Simulation summary

Cd3Ga2Cl8 [C2/m] by r2SCAN+rVV10 => nearest neighbours (Cd–Cl) 2.61 Å, nearest neighbours (Ga–Cl) 2.72 Å
NbPt3 [P21/m] by DFT-PBE => volume 15.9 Å³/atom; vs expt.: volume = 15.35 Å³/atom (diffraction)
Ti2FePt9 [P4/mmm] by DFT-HSE06 (remark: not the ground state) => calculated band gap 0.00 eV
LaScNi2Ga2(0001) [P-3m1], top layer a half layer of La, then NiGa by DFT-r2SCAN => surface energy 1.21 J/m2
Ga5As3S3 [Pmm2], antisite sulfur on the arsenic sublattice, direct coordinates 0.5 0 0.26, Wyckoff symbol 1c by r2SCAN with HSE06 band edges => transition level above valence band (+1/0) 1.69 eV, transition level below conduction band (+1/0) 0.02 eV
HoTl (100)/orthorhombic BaTiO3 (100) stack by r2SCAN+rVV10 (remark: this method failed a lab check: work of separation) => work of separation 3.08 J/m²
ordered Hf0.25Zr0.5Ti0.25N [Pmmm] by DFT-PBEsol => density of states within about 0.4 eV of the Fermi level 0.349 states/eV per atom
YCrO4F(110) [C2/m], top layer a half layer of O, then a half layer of O and Cr, from the bulk band edges by DFT-HSE06 => surface ionization energy 9.38 eV